formula	symmetry	case	method	remark	computed band gap [eV]	expt.
orthorhombic Al<sub>2</sub>BN<sub>2</sub>P	Imm2, No. 44	-	r²SCAN	-	1.27	-
AgLaZnIn2	I4mm	-	GGA-PBEsol	-	0.00	-
monoclinic La<sub>2</sub>PdIn<sub>2</sub> intermetallic	C2/m, No. 12	-	r²SCAN	-	0.00	-
cubic rubidium gallium hydride (RbGaH<sub>4</sub>)	F-43m, No. 216	keeping the CsGaH<sub>4</sub> lattice	vdW-DF-cx	-	4.97	-
tetragonal La<sub>4</sub>SbTe<sub>7</sub>	P-4m2, No. 115	-	r²SCAN+rVV10	-	0.00	-
Li2UI6 (lithium uranium iodide)	P-31m	-	HSE06	-	2.57	-
CCl2F2	Fdd2	at 3 GPa	HSE06+D3	-	7.50	-
SmNi2Sb2 (samarium nickel antimonide)	I4/mmm	-	GGA-PBEsol	not the ground state	0.00	-
orthorhombic sodium magnesium indium fluoride (NaMg<sub>2</sub>InF<sub>8</sub>)	Cmmm, No. 65	-	HSE06	-	7.30	-
RbK2NpO5	Immm	-	r²SCAN	-	1.36	-
tetragonal mercury indium selenide (HgIn<sub>2</sub>Se<sub>4</sub>)	I-4, No. 82	r2SCAN+rVV10 optimized structure	B3LYP	-	1.69	band gap 1.45 eV
orthorhombic MgTa<sub>5</sub>Ru<sub>6</sub> intermetallic	Immm, No. 71	-	r²SCAN	-	0.00	-
wurtzite-stannite Cu<sub>2</sub>MgSiSe<sub>4</sub>	-	-	DD-r²SCANH with spin-orbit coupling	-	2.32	-
Rb2CaSn2Se4	C2/m	-	HSE06	-	1.19	-
Na3Ag2Br5	I4/mmm	-	HSE06	-	2.73	-
Nb3CSe3	P21/m	-	HSE06	-	0.00	-
orthorhombic rubidium potassium gold arsenide (RbKAuAs)	Ama2, No. 40	at p = 6 GPa	GGA-PBEsol	-	0.77	-
columbite TiO<sub>2</sub>	-	-	r²SCAN	-	3.05	TiO2 (Pbcn): band gap 3.18 eV (powder, nanostructure, valence-loss EELS and UV-VIS diffuse reflectance)
rhombohedral lithium barium iron nitride (Li<sub>3</sub>BaFeN<sub>3</sub>)	R-3, No. 148	-	HSE06	-	2.46	-
tetragonal lanthanum magnesium gallium telluride (LaMgGaTe<sub>4</sub>)	I-4, No. 82	-	DD-r²SCANH with spin-orbit coupling	-	1.28	-
Ta5MnFe6Sb6	P-4m2	-	r²SCAN	-	0.00	-
tetragonal Cs<sub>2</sub>AsCl<sub>5</sub>	I4mm, No. 107	keeping the Fr<sub>2</sub>AsCl<sub>5</sub> lattice	M06-SX	-	4.53	-
rock salt RbI	Fm-3m, No. 225	-	HSE06	-	4.91	band gap 6.1 eV (rocksalt)
orthorhombic gallium aluminum phosphide (Ga<sub>2</sub>AlP<sub>3</sub>)	C222, No. 21	keeping the Ga<sub>2</sub>AlAs<sub>3</sub> lattice	DD-RSH-CAM	-	2.13	-